Crystal; Symmetry; System; lab value; Theory; Remark; Static dielectric constant ε_0
SbSe2; #12; -; -; r2SCAN and r2SCAN+rVV10; -; 96
Ca2(Se2O5)(SeO3); P-1; -; -; DFT-r2SCAN; -; 8
AgFSrTe; #129; -; -; DFT-r2SCAN; -; 13
Ba4Cl2N4W; #11; -; -; r2SCAN and r2SCAN+rVV10; -; 12
CCa2Cl2N2; #12; -; -; N12; -; 9
Ca4SeSr2Te5; #12; -; -; DFT-r2SCAN; -; 12
wurtzite-stannite CZSiS; -; -; -; DFT-r2SCAN; -; 9
B5P2As2Sb; R3m; -; -; DFT-PBEsol; -; 10
CdMgS2SeZn; #5; -; -; DFT-PBEsol; -; 9
CsScSe2; #15; -; -; DFT-r2SCAN; -; 8
SrNb2O6 (strontium metaniobate); #55; -; SrNb2O6 (P21/c): static permittivity 28 (polycrystal, 92% dense, 295 K, dielectric spectroscopy); DFT-r2SCAN; -; 49
Al3Ga2InN6; #8; ε_biax = +3% in the (001) plane, all other strains zero; -; DFT-r2SCAN; -; 11
TiTa2O6; P42/mnm; -; -; r2SCAN+U and HSE06; -; 34
Mn2NiO12P3; #5; -; -; r2SCAN+U and HSE06; -; 9
spinel magnesium ferrite; -; -; static permittivity 9.66 (ceramic, at 6.6 cm wavelength, sintered 1200 C, quenched); r2SCAN+U and HSE06; -; 14
α-BiO5PbV; -; -; -; DFT-r2SCAN; -; 24
LiZnAsO4·H2O; #33; -; -; DFT-r2SCAN; -; 7
Ca2Se4SnSr; #10; -; -; r2SCAN and r2SCAN+rVV10; -; 27
BeMg4S5; #119; -; -; DFT-PBEsol; -; 7
Br8Rb2Sn4Te; #87; -; -; HSEsol; -; 15
AlCuF6K; #62; -; -; r2SCAN and HSE06; -; 7
CaCdOSe; #186; -; -; SG4; doubtful; 13
B1 yttrium(III) nitride; -; -; -; r2SCANh; -; 67
BaGaInS4; #125; -; -; DFT-r2SCAN; -; 10
ordered Sr0.25Ca0.75S; #123; +0.75% uniaxial strain parallel to [110]; -; DFT-PBEsol; -; 12
tetragonal double perovskite barium holmium tantalate; -; -; Ba(Ho0.5Ta0.5)O3 (alloy, Fm-3m): static permittivity 39.6 (ceramic, microwave frequency); DFT-r2SCAN; -; 36